Computed values

Crystal  Symmetry  Functional  50 K vibrational entropy [J/(mol K)]  100 K vibrational entropy [J/(mol K)]  200 K vibrational entropy [J/(mol K)]  298 K vibrational entropy [J/(mol K)]  600 K vibrational entropy [J/(mol K)]  1000 K vibrational entropy [J/(mol K)]  experiment
Rb2N3I  #127  r2SCAN+rVV10  43.8  101.4  175.2  222.6  312.0  382.8  -
ordered LiTa0.5Nb0.5O3  #146  DFT (r2SCAN)  4.0  17.5  54.5  88.0  162.5  223.0  -
Pt3CdO6  #65  DFT (r2SCAN)  13  49  123  188  334  455  -
CaMnO3  R-3  r2SCAN+U  3.5  16.0  51.0  84.0  158.0  218.5  -
FeAsP  Pmn21  DFT (r2SCAN)  1.8  11.4  39.3  62.7  110.7  147.9  -
Ga6Ti10N  #162  DFT (r2SCAN)  29  124  321  468  748  960  -
Tl2Au4S3  Pmmn  DFT (r2SCAN)  115.2  213.3  339.3  421.2  573.3  686.7  -
ordered Ge0.75Si0.25O2  #154  DFT (r2SCAN)  4.2  14.1  34.5  52.5  93.3  128.4  -
SnMnTeO6  #163  r2SCAN+U  9.9  39.6  104.4  163.8  296.1  404.1  -
MgKBO3  #198  DFT (r2SCAN)  7.2  29.4  75.0  112.2  194.4  264.0  -
K2FeF4  I4/mmm  r2SCAN+U  23.1  74.9  161.7  222.6  338.1  426.3  -
Bi3TeO9B  #173  DFT (r2SCAN)  36  102  220  315  518  686  -
FeZnCu4Ge2S8  #38  DFT (r2SCAN)  50  152  338  474  738  938  -
SrIn3  P63/mmc  DFT (r2SCAN)  44.0  97.6  162.0  201.2  270.4  321.2  -
SnHgCu2Se4  #31  r2SCAN+rVV10  62.4  142.4  258.4  333.6  469.6  571.2  -
GaRbSbH  #156  r2SCAN+rVV10  25.6  60.0  106.0  136.4  195.2  242.8  -
Ba2LaAsO6  Fm-3m  DFT (r2SCAN)  24  78  173  248  403  526  -
TaCrMn2O6  #146  r2SCAN+U  10  44  124  194  345  467  -
pyrope (Al2Mg3Si3O12)  -  DFT (r2SCAN)  8  44  156  268  540  774  standard entropy 266.4 J/(mol K) (298.15 K, evaluated table of thermochemical data)
Y3LaSe6  #11  r2SCAN+rVV10  44  140  284  378  549  676  -
AlYCO  #186  DFT (r2SCAN)  2.8  13.2  41.2  67.6  126.8  175.2  -
sodium hexachlororhodate(III) (Na3RhCl6)  #163  DFT (r2SCAN)  42  119  250  340  508  634  -
C7H5KOS  C2/c  r2SCAN+rVV10  32  75  146  201  344  486  -
In2Sr3As4  #15  r2SCAN+rVV10  55.8  150.3  283.5  369.0  522.9  636.3  -
ZnCaGe2N4  #82  DFT (r2SCAN)  8.8  35.2  94.4  145.6  261.6  358.4  -
Ba3MnSb2O9  C2/c  r2SCAN+U  39  120  267  380  612  796  -
Cu3Au-type ZnPt3  -  DFT (r2SCAN)  22.8  64.8  124.4  162.4  231.2  281.6  -
ordered Y2Te0.5Se2.5  #12  r2SCAN+rVV10  27.5  76.5  149.5  196.5  282.0  345.0  -
InMgSb  #62  r2SCAN+rVV10  28.2  61.2  105.9  134.1  185.4  223.5  -
AuAl5S8  F-43m  DFT (r2SCAN)  29  91  230  342  566  741  -
Ca2MnTiO6  P21/c  r2SCAN+U  5  31  105  174  324  446  -
ReMg2LiN4  #31  DFT (r2SCAN)  6.4  27.2  80.0  129.6  243.2  338.4  -